First-principles data

| crystal | space group | functional | bulk modulus [GPa] | observed |
|---|---|---|---|---|
| Hf₄Ge₂Si₄SbTe | Amm2 | DFT (r2SCAN) | 111 | - |
| BaAl₂Te₂Se₂ | Cccm | DFT (r2SCAN) | 26 | - |
| Fe₃Pt₄Ag | P4/mmm | DFT (r2SCAN) | 199 | - |
| HfTaWMo | Pmmm | hybrid DFT (HSE06) | 212 | - |
| Ti₂NbN₃ | Immm | PET-OMat-S (machine-learned potential) | 280 | - |
| Hf3TiBi2As2 | P3m1 | DFT (PBEsol) | 112 | - |
| Gd₂Fe₂Br | P6₃/mmc | DFT (r2SCAN) | 64 | - |
| hexagonal La₂O₃ | P3̄m1 | PBEsol, Reuss's bound, as under hydrostatic pressure | 117 | bulk modulus = 113 GPa (powder, high-pressure equation of state) |
| ordered Cd₀.₂Zn₀.₈Te | R3m | Stillinger-Weber (force field) | 50 | - |
| TaCoRuCu | Pmmm | DFT (r2SCAN) | 227 | - |
| defect chalcopyrite CdGa₂Se₄ | - | r2SCAN+rVV10 | 41 | bulk modulus = 41.5 GPa (experimental value quoted from Grzechnik et al.) |
| Sc3Ir3SiP2 | P-62m | DFT (r2SCAN) | 201 | - |